InNTi3 in Pm-3m, cubic
functional: PBEsol
remark: doubtful: differences from other cells or methods may come from unequal k-meshes, smearings or other settings
direction-averaged CLTE at 300 K: 7.858 10⁻⁶/K
average Grüneisen parameter at 300 K: 1.597
heat capacity at 300 K under constant pressure: 107.40 J/(mol K)
S_298.15: 126.25 J/(mol K)

hexagonal SZn, at a pressure of 7.5 GPa
functional: PBEsol
S_298.15: 56.76 J/(mol K)
expt.: SZn (sphalerite, F-43m) at ambient pressure: standard entropy = 57.71 J/(mol K)

B3InP4 in I-42m, tetragonal
functional: PBEsol
wavenumber of the lowest-lying optical phonon at the Brillouin zone centre (negative if imaginary): 143.2 cm-1
direction-averaged CLTE at 300 K: 3.779 10⁻⁶/K
average Grüneisen parameter at 300 K: 0.703
heat capacity at 300 K under constant pressure: 143.12 J/(mol K)
S_298.15: 128.96 J/(mol K)

half-Heusler LiPZn
functional: PBEsol
wavenumber of the lowest-lying optical phonon at the Brillouin zone centre (negative if imaginary): 236.1 cm-1
direction-averaged CLTE at 300 K: 14.98 10⁻⁶/K
average Grüneisen parameter at 300 K: 1.345
heat capacity at 300 K under constant pressure: 66.12 J/(mol K)
S_298.15: 73.44 J/(mol K)

B8S9Se6 in P63/m, hexagonal
functional: r2SCAN+rVV10, harmonic
upper-to-lower edge frequency ratio of the lowest phonon band gap (r2SCAN, 1 if no gap): 1.07
E_ZPE (r2SCAN): 69.3 meV atom⁻¹
S_vib(298 K, r2SCAN): 610 J/(mol K)

HfNi2Si2 in I4/mmm, tetragonal
functional: PET-OMAD-S (machine-learned potential)
wavenumber of the lowest-lying optical phonon at the Brillouin zone centre (negative if imaginary): 141.9 cm-1
direction-averaged CLTE at 300 K: 12.73 10⁻⁶/K
average Grüneisen parameter at 300 K: 2.448
heat capacity at 300 K under constant pressure: 112.05 J/(mol K)
S_298.15: 134.35 J/(mol K)

Al4Ir3Rh in Im-3m, cubic
functional: PET-OMAD-S (machine-learned potential)
direction-averaged CLTE at 300 K: 8.593 10⁻⁶/K
average Grüneisen parameter at 300 K: 2.024
heat capacity at 300 K under constant pressure: 181.12 J/(mol K)
S_298.15: 213.84 J/(mol K)

wurtzite BeO in P63mc, hexagonal, at a pressure of 6 GPa
functional: PBEsol
wavenumber of the lowest-lying optical phonon at the Brillouin zone centre (negative if imaginary): 324.3 cm-1
direction-averaged CLTE at 300 K: 3.685 10⁻⁶/K
basal-plane linear expansion coefficient α_⊥ at 300 K: 3.871 10⁻⁶/K
linear thermal expansivity along c at 300 K: 3.313 10⁻⁶/K
average Grüneisen parameter at 300 K: 0.857
heat capacity at 300 K under constant pressure: 25.02 J/(mol K)
expt.: BeO (P63mc) at ambient pressure: linear thermal expansion coefficient = 7.5 10⁻⁶/K (substrate ceramic), linear thermal expansion coefficient = 8.5 10⁻⁶/K (in the basal plane, 301 to 1022 K), linear thermal expansion coefficient = 6.3 10⁻⁶/K (along c, 301 to 525 K), Grüneisen parameter = 1.19 (298 K); BeO (α, P63mc) at ambient pressure: heat capacity = 6.11 cal/(mol K) (298 K)

La3O5Rb in R3m, rhombohedral
functional: r2SCAN, harmonic, at constant volume
constant-volume heat capacity at 298 K (r2SCAN, harmonic approximation): 198.0 J/(mol K)

CuSTl in P4/nmm, tetragonal
functional: r2SCAN+rVV10, harmonic
upper-to-lower edge frequency ratio of the lowest phonon band gap (r2SCAN, 1 if no gap): 1.25
E_ZPE (r2SCAN): 20.9 meV atom⁻¹
S_vib(298 K, r2SCAN): 143.4 J/(mol K)
constant-volume heat capacity at 298 K (r2SCAN, harmonic approximation): 72.3 J/(mol K)
expt.: standard entropy = 132.4 J/(mol K) (298 K, EMF of cells with a Cu+ solid electrolyte)

Mg2NiAgSb2 in P-4m2
functional: PET-OMAD-S (machine-learned potential)
direction-averaged CLTE at 300 K: 16.02 10⁻⁶/K
average Grüneisen parameter at 300 K: 1.776
heat capacity at 300 K under constant pressure: 145.50 J/(mol K)
S_298.15: 207.90 J/(mol K)

rock-salt YTe in Fm-3m
functional: r2SCAN+rVV10, harmonic
upper-to-lower edge frequency ratio of the lowest phonon band gap (r2SCAN, 1 if no gap): 1.06
E_ZPE (r2SCAN): 20.4 meV atom⁻¹
S_vib(298 K, r2SCAN): 89.8 J/(mol K)

Ir, at a pressure of 8 GPa
functional: PBEsol
direction-averaged CLTE at 300 K: 5.410 10⁻⁶/K
average Grüneisen parameter at 300 K: 2.380
heat capacity at 300 K under constant pressure: 24.67 J/(mol K)
S_298.15: 34.04 J/(mol K)
expt.: Ir (Fm-3m) at ambient pressure: linear thermal expansion coefficient = 6.8 10⁻⁶/K (293 K); Ir (close-packed, Fm-3m) at ambient pressure: Grüneisen parameter = 2.4; Ir (fcc, Fm-3m) at ambient pressure: heat capacity = 24.9 J/(mol K) (298 K), standard entropy = 8.48 cal/(mol K) (298 K)

Ag2AlLi in Fm-3m, cubic
functional: LDA
wavenumber of the lowest-lying optical phonon at the Brillouin zone centre (negative if imaginary): 109.3 cm-1
direction-averaged CLTE at 300 K: 17.90 10⁻⁶/K
average Grüneisen parameter at 300 K: 2.006
heat capacity at 300 K under constant pressure: 94.04 J/(mol K)
S_298.15: 129.96 J/(mol K)

W
functional: PBE
direction-averaged CLTE at 300 K: 4.657 10⁻⁶/K
average Grüneisen parameter at 300 K: 1.726
heat capacity at 300 K under constant pressure: 24.25 J/(mol K)
S_298.15: 33.58 J/(mol K)
expt.: linear thermal expansion coefficient = 4.45 10⁻⁶/K (298 K), Grüneisen parameter = 1.62 (derived from expansion, compressibility and heat capacity), heat capacity = 24.71 J/(mol K) (300 K, interpolated between 273 and 373 K), standard entropy = 32.6 J/(mol K) (298.15 K, evaluated compilation)

AlB2-type HfB2 in P6/mmm, at 10 GPa
functional: PET-OMAD-S (machine-learned potential)
S_298.15: 43.14 J/(mol K)
expt.: HfB2 (P6/mmm) at ambient pressure: standard entropy = 10.2 cal/(mol K) (298 K)

BiMn2O6 in P-31m
functional: r2SCAN+U, harmonic
r2SCAN+U top-to-bottom frequency ratio of the first phonon gap (1 if gapless): 1.19
E_ZPE (r²SCAN+U): 70.6 meV atom⁻¹
phonon entropy at 298 K calculated with r²SCAN+U: 157.5 J/(mol K)

zinc-blende CdS in F-43m
functional: PET-OMAD-S (machine-learned potential)
direction-averaged CLTE at 300 K: 3.493 10⁻⁶/K
average Grüneisen parameter at 300 K: 0.406
heat capacity at 300 K under constant pressure: 46.42 J/(mol K)
S_298.15: 72.96 J/(mol K)
expt.: CdS (P63mc): Grüneisen parameter = 0.61 (298 K), heat capacity = 47.6 J/(mol K) (300 K), standard entropy = 69.04 J/(mol K) (298 K); CdS (wurtzite, P63mc): linear thermal expansion coefficient = 4 10⁻⁶/K

AlCOSc in R-3m, rhombohedral
functional: PBEsol, harmonic
PBEsol first phonon gap edge ratio (upper/lower, 1 if gapless): 1
phonon zero-point energy (ZPE) with the PBEsol functional: 76.2 meV atom⁻¹
PBEsol vibrational entropy S_vib at 298 K: 59.6 J/(mol K)

InLi3 in Fm-3m, cubic
functional: r2SCAN, quasi-harmonic to first order, at constant pressure, with the electrons' part, if any
C_p(300 K) from r2SCAN: 93.6 J/(mol K)

rutile SnO2 in P42/mnm, started as rutile
functional: PET-OMAD-S (machine-learned potential)
wavenumber of the lowest-lying optical phonon at the Brillouin zone centre (negative if imaginary): 54.52 cm-1
direction-averaged CLTE at 300 K: 3.718 10⁻⁶/K
basal-plane linear expansion coefficient α_⊥ at 300 K: 4.153 10⁻⁶/K
linear thermal expansivity along c at 300 K: 2.850 10⁻⁶/K
average Grüneisen parameter at 300 K: 0.772
heat capacity at 300 K under constant pressure: 56.85 J/(mol K)
expt.: linear thermal expansion coefficient = 3.4 10⁻⁶/K (300 K, average over axes), linear thermal expansion coefficient = 4 10⁻⁶/K (rutile, in the basal plane), linear thermal expansion coefficient = 3.7 10⁻⁶/K (along c, 295 K), Grüneisen parameter = 0.892 (rutile, 298 K, thermodynamic, from measured expansion, bulk modulus and heat capacity), heat capacity = 52.8 J/(mol K) (cassiterite)

YSiB in P-6m2
functional: PBEsol, quasi-harmonic to first order, at constant pressure
isobaric heat capacity C_p at 300 K (PBEsol): 59.7 J/(mol K)

BNaO2 in R-3c, rhombohedral, element: Na
functional: r2SCAN, harmonic, at constant volume
constant-volume heat capacity at 298 K (r2SCAN, harmonic approximation): 64.4 J/(mol K)
expt.: heat capacity = 65.9 J/(mol K) (298.15 K)

Heusler Cu2InTi
functional: PET-OMAD-S (machine-learned potential)
wavenumber of the lowest-lying optical phonon at the Brillouin zone centre (negative if imaginary): 135.5 cm-1
direction-averaged CLTE at 300 K: 15.07 10⁻⁶/K
average Grüneisen parameter at 300 K: 2.095
heat capacity at 300 K under constant pressure: 97.72 J/(mol K)
S_298.15: 143.24 J/(mol K)